Formula; Space group; Case; Method; Calculated bandgap energy [eV]; experiment
TiTeS; C2/m; -; DFT-HSE06; 0.00; -
Na2P2S6; P21/m; -; DFT-HSE06; 3.15; -
CsPbNiF6; P312; -; DFT-HSE06; 1.19; -
La3Zr5Ta2; Pmmn; -; DFT-r2SCAN; 0.00; -
Ba2InSbSe5; Cmc21; on the r2SCAN+rVV10 structure; G0W0@HSE06; 1.91; band gap 1.92 eV (powder)
Tl16Hg7WTe16; Cm; -; DFT-HSE06; 0.79; -
Cd2ZnS3; Imm2; -; DFT-HSE06; 2.37; -
H5NCl2; Imm2; -; r2SCAN+D3(BJ); 6.17; -
BaZnPF; P4/nmm; -; DFT-r2SCAN; 0.72; -
BaYZn2Ge2; P63/mmc; -; DFT-r2SCAN; 0.00; -
Mn2ZrTe4; C2/m; -; DFT-HSE06; 0.10; -
PbSiGe6; I-4; -; DFT-PBEsol; 0.00; -